We ran EAM (force field) on Pt [Fm-3m] (biaxially strained by -1.5% in the (001) plane) and found that its volume per atom is 15.0 A^3/atom. Measurements on unstrained Pt (Fm-3m) find a volume of 15.09 Å³/atom (diffraction).
When Li3CrO4 [Pmn21] is calculated with HSE06, the volume per atom is 10.4 A^3/atom.
We ran an optimally tuned hybrid (PBE-based) on LuRb3P2 [Ibam] and found that its tuned amount of Fock exchange in the short range is 24.9 % and its spread of the Wannier function used for tuning is 3.58 Å².
When NiRb2F5 [P4/mmm] is calculated with r²SCAN, the volume per atom is 18.0 A^3/atom.
When wurtzite AlN [P63mc] is calculated with r2SCAN+D3(BJ), the m_h* (harmonic average over directions) is 0.684 m_e.
When Co2YB2 [Fddd] is calculated with GGA-PBE, the incompressibility is 175 GPa.
When hexagonal La2O2S (pressurized to 8 GPa) is calculated with PET-OMat-S+D3(BJ) (machine-learned potential), the volume per atom is 18.2 A^3/atom. Experimentally, La2O2S (P-3m1) at ambient pressure has a volume of 19.70 Å³/atom (diffraction).
We ran r²SCAN on AlNi2LiO4 [Cmmm] and found that its calculated minimum direct band gap is 2.68 eV.
When V3RbO6 [P2_1/m] is calculated with r2SCAN+U, the density is 3.69 g/cc.
When NaCl-type SrTe is calculated with LDA (remark: without LO-TO splitting), the ω_max(Γ) is 126 cm^-1.
When CdPo [F-43m] is calculated with r2SCAN+rVV10, the modulus of rigidity (G) is 11 GPa and the Young's modulus is 30 GPa.
We ran r²SCAN on Zr3SiN [Cmcm] and found that its net spin moment is 0.00 μ_B/atom.